Simulation summary

Crystal  Method  Remark  top zone-centre optical mode [cm⁻¹]  observed
alpha-antimony telluride  OFR2  without LO-TO splitting  172  highest zone-centre phonon 165 cm⁻¹ (rhombohedral, Raman spectroscopy)